DFT results

tetragonal Y₂Pt₄SnSi₃ [P4̄m2] was studied in DFT (r2SCAN), where its mean Bader atomic volume of yttrium equals 15.1 Å3, its mean Bader atomic volume of platinum equals 23.8 Å3, its mean Bader atomic volume of tin equals 17.6 Å3 and its mean Bader atomic volume of silicon equals 13.0 Å3.
Within DFT (r2SCAN), ScAlTeO6 [P-31c] is found to have an rms atomic displacement of scandium per Cartesian direction at 0 K of 0.041 Å, an rms atomic displacement of aluminum per Cartesian direction at 0 K of 0.043 Å, an rms atomic displacement of tellurium per Cartesian direction at 0 K of 0.027 Å and an rms atomic displacement of oxygen per Cartesian direction at 0 K of 0.051 Å.
Within r²SCAN+rVV10 with HSE06 band edges, the face-centered cubic Ag(110)/α-ZnAl₂S₄(110) interface (remark: this method failed a lab check: a barrier's change between two metals on one substrate) is found to have a Φ_Bn of 0.681 eV and a Φ_Bp of 2.73 eV.
Within DFT (r2SCAN), half-Heusler HfRhSb [F-43m] (remark: signs depend on the cell's orientation) is found to have an electronic term of the EO tensor element r41 of 1.55 pm/V.
orthorhombic Mg₅InSn₆ [Immm] was studied in DFT (r2SCAN), where its reflectance at 450 nm equals 77 %, its reflectance at 550 nm equals 77 %, its reflectance at 633 nm equals 81 % and its reflectance at 650 nm equals 81 %.
Within r²SCAN+U+rVV10 shifted to the HSE06 gap, rhombohedral Ag₂MnSnBr₆ [R3̄] is found to have a direct absorption onset at α = 1 μm⁻¹ of 3.53 eV, a calculated absorption onset relative to the band gap of 0.09 eV, a direct absorption onset at α = 10 μm⁻¹ of 3.67 eV, a direct-transition absorption coefficient α(589 nm) of 0.00 per μm and an ideal solar conversion efficiency of a 0.5 micron thick PV cell without phonon-assisted absorption of 1.2 %.
Within r²SCAN with HSE06 band edges, H in an interstitial position in schafarzikite-type zinc antimonite (in the growth environment that most promotes this defect) is found to have a defect formation energy ΔH_D,q (q = +1, E_F = E_V) of -1.06 eV and a defect formation energy ΔH_D,q (q = -1, E_F = E_V) of 4.42 eV.
Within r²SCAN+U, Tl2SrFe3F12 [C2/m] is found to have a total spin mag. moment incl. SO coupling of 4.00 μB per formula unit.
Within DFT (r2SCAN), tetragonal LaMgRh₂ [P4/mmm] is found to have a principal EFG component V_zz at the La site of 9.64 ×10²¹ V/m², a (V_xx − V_yy)/V_zz at the La site of 0.00, a magnitude of C_Q(La) of 48.0 MHz, a highest zero-field quadrupole resonance frequency of the La nuclei of 10.3 MHz, a principal EFG component V_zz at the Mg site of -0.87 ×10²¹ V/m² and a (V_xx − V_yy)/V_zz at the Mg site of 0.00.
Within HSEsol, triclinic calcium pyrovanadate (Ca₂V₂O₇) [P1̄] is found to have a calculated band gap E_g of 4.7 eV. Measurements on Ca2V2O7 (P-1) find a band gap of 2.67 eV (powder, UV-visible absorption edge).
monoclinic CdZn₂Te₃ [Cc] was studied in r²SCAN+rVV10 with HSE06 band edges, where its p-type doping limit above the VBM equals -0.48 eV and its n-type Fermi-level limit below the conduction band edge equals 0.23 eV.
monoclinic MgCd₂SeSTe [Cm] (+1% equibiaxial strain in (001)) was studied in hybrid DFT (HSE06), where its lowest ω_opt(Γ) (< 0 if imaginary) equals 50.31 1/cm.
orthorhombic ZnPbP₁₄ [Pnma] was studied in DFT (r2SCAN), where its bulk elastic modulus equals 30 GPa.
orthorhombic La₄Pd₃Ga [Pmm2] was studied in DFT (r2SCAN), where its plasma energy equals 2.99 eV, its Fermi-surface rms average of v_F equals 3.52 ×10⁵ m/s, its product of electrical resistivity ρ and carrier mean free path λ equals 21.1 ×10⁻¹⁶ Ω m², its lowest plasma frequency ω_p equals 2.07 eV, its ω_p,max equals 3.39 eV and its product of bulk resistivity and mean free path (ρ_0λ) along the optimal axis equals 16.9 ×10⁻¹⁶ Ω m².
Within DFT (r2SCAN), cubic Co₂FeSi [Fm3̄m] is found to have a d ln μ/d ln V of the magnetic moment μ of 0.31 and an incompressibility K of 227 GPa.
Within HSE06 + SOC, n-type carriers in rhombohedral MgCdSeS [R3m] is found to have a 300 K Seebeck coefficient when doped to 1e+18 carriers per cubic centimeter of -279 μV K⁻¹, a 300 K Seebeck coefficient when doped to 1e+19 carriers per cubic centimeter of -110 μV K⁻¹ and a 300 K Seebeck coefficient when doped to 1e+20 carriers per cubic centimeter of -29 μV K⁻¹.